Compound	Space group	Method	Volume [Å³ per atom]	experiment
NaMgSb	P4/nmm, no. 129	DFT (r2SCAN)	27	volume = 27.57 Å³/atom (diffraction)